First-principles data

HISS+SOC predicts that rhombohedral Ti₃Te₄ (R3̄) (-1% equibiaxial strain in (0001)) has an average volume per atom of 28 A^3/atom.

PBEsol predicts that rhombohedral NaInO₂ (R3̄m) (-2.4% strain applied along the [11̄00] axis) has an average volume per atom of 12 A^3/atom.

r2SCAN gives tetragonal Cu₂Al (I4/mmm) an average volume per atom of 12 A^3/atom.

r2SCAN gives Li2MgHg4Cd (R-3m) an average volume per atom of 20 A^3/atom.

PBEsol gives orthorhombic ScRuNiZn (Pmmm) an average volume per atom of 14 A^3/atom.

PBEsol predicts that cubic Eu₂RuH₆ (Fm3̄m) has an average volume per atom of 11 A^3/atom.

SevenNet-0 (machine-learned potential) predicts that trigonal Mg₆SSe₅ (P31m) has an average volume per atom of 26 A^3/atom.

HISS+SOC predicts that tetragonal SrAlBi₂ (P4/mmm) has an average volume per atom of 30 A^3/atom.

HSE06 predicts that hexagonal VO (P6₃/mmc) has an average volume per atom of 10 A^3/atom. In the lab, VO (Fm-3m) shows a volume of 8.74 Å³/atom (diffraction).

r2SCAN gives PbHg3SeTe3 (Pmm2) an average volume per atom of 37 A^3/atom.

r2SCAN+U gives orthorhombic ZrV₂O₅ (Cmc2₁) an average volume per atom of 12 A^3/atom.

PET-MAD-S 1.6 (machine-learned potential) gives trigonal NaHf₂N₃ (P3̄m1) an average volume per atom of 12 A^3/atom.

r2SCAN predicts that monoclinic ZrAgAu (P2₁/m) has an average volume per atom of 19 A^3/atom.

r2SCAN+rVV10 predicts that orthorhombic KSb (P2₁2₁2₁) has an average volume per atom of 38 A^3/atom. When KSb (P21/c) is measured, the volume is 37.39 Å³/atom (diffraction).

PBEsol gives triclinic ordered Si₀.₆₂₅Ge₀.₃₇₅ (P1) an average volume per atom of 19 A^3/atom.

PBEsol gives rhombohedral ordered Mg₀.₂Hg₀.₈Te (R3m) an average volume per atom of 34 A^3/atom.

HSE06 predicts that WTiC2 (P31m) has an average volume per atom of 11 A^3/atom.

AM05 gives rock salt InTe (+2.4% strain applied along the [111] axis) an average volume per atom of 30 A^3/atom. Measurements on unstrained InTe (Fm-3m) find a volume of 29.22 Å³/atom (diffraction).

vdW-DF3-opt2 predicts that trigonal Al₂Ti₂Se₄S₃ (P3̄m1) has an average volume per atom of 21 A^3/atom.

EAM (force field) gives C14 TaCo2 (P63/mmc) (+1.5% uniaxial strain along [11-20]) an average volume per atom of 13 A^3/atom. In the lab, unstrained TaCo2 (Fd-3m) shows a volume of 12.59 Å³/atom (diffraction).

vdW-DF gives orthorhombic CdMg₂SeTe₂ (C222) an average volume per atom of 31 A^3/atom.

r2SCAN+SOC predicts that Hf2Zr4Ga3N3 (P1) has an average volume per atom of 16 A^3/atom.

r2SCAN predicts that orthorhombic TaB₂ (Pmmn) has an average volume per atom of 10 A^3/atom. Experiment gives TaB2 (P6/mmm) a volume of 8.81 Å³/atom (diffraction).

HSE06 predicts that rock-salt TiN (Fm-3m) has an average volume per atom of 9 A^3/atom. Experimentally, it has a volume of 9.51 Å³/atom (diffraction).

r2SCAN+D3 gives orthorhombic Re₂O₇ (P2₁2₁2₁) (remark: D3 may have made this false) an average volume per atom of 14 A^3/atom. Experimentally, Re2O7 (P212121) has a volume of 14.38 Å³/atom (diffraction).

r2SCAN predicts that La3NbO4S3 (Pna21) has an average volume per atom of 18 A^3/atom.

r2SCAN predicts that orthorhombic Re₃Ge₇ (Cmcm) has an average volume per atom of 16 A^3/atom.

LDA gives InP an average volume per atom of 25 A^3/atom. Measurements on it find a volume of 25.27 Å³/atom (diffraction).

r2SCAN+rVV10 gives monoclinic Sr₄ZnN (C2/m) an average volume per atom of 35 A^3/atom.

r2SCAN gives tetragonal Th₃Al₂C₂ (I4/mmm) an average volume per atom of 21 A^3/atom.

r2SCAN+rVV10 gives orthorhombic BaBiO₂Cl (Cmcm) an average volume per atom of 22 A^3/atom.

r2SCAN predicts that Tl2W2O7 (P-1) has an average volume per atom of 18 A^3/atom.